First-principles data

compound & space group & case & functional & volume [A^3/atom] & experiment \\
\hline
CaMgRh4O8 & F-43m & - & GGA-PBE & 12 & - \\
Ti2CS & P63/mmc & - & r²SCAN & 12 & volume 12.49 Å³/atom (diffraction) \\
LiSn2Sb2Te & R-3m, #166 & - & r²SCAN & 29 & - \\
rutile-type ruthenium oxide & - & - & GGA-PBEsol & 10 & volume 10.46 Å³/atom (diffraction) \\
silver metavanadate (AgVO3) & C2, #5 & - & GGA-PBE & 27 & AgVO3 (C2/c): volume 14.08 Å³/atom (diffraction) \\
zinc-blende lithium iodide & F-43m, #216 & - & GGA-PBE & 33 & LiI (Fm-3m): volume 27.00 Å³/atom (diffraction) \\
KTiIO6 & P312, #149 & - & r²SCAN+rVV10 & 15 & - \\
Na6ZnGe2 & C2/m & - & r²SCAN & 25 & - \\
silver difluoride (AgF2) & Cmce, #64 & - & r²SCAN+rVV10 & 14 & AgF2 (Pbca): volume 13.80 Å³/atom (diffraction) \\
Sr3Nb2O8 & R-3m, #166 & - & GGA-PBE & 16 & - \\
copper(I) phosphate (Cu3PO4) & I-42m, #121 & nonmagnetic calculation & r²SCAN+rVV10 & 11 & - \\
BaSr2 & P63/mmc & - & r²SCAN & 64 & - \\
RaZnBi2 & I4/mmm, #139 & - & r²SCAN+rVV10 & 33 & - \\
Li2CuAu3Sn2 & P3m1, #156 & - & r²SCAN & 18 & - \\
PaAsTe & P4/nmm, #129 & - & r²SCAN+rVV10 & 26 & - \\
zinc-blende BP & F-43m & at 4 GPa & PET-MAD-S 1.6 (machine-learned potential) & 11 & BP (F-43m) at ambient pressure: volume 11.77 Å³/atom (diffraction) \\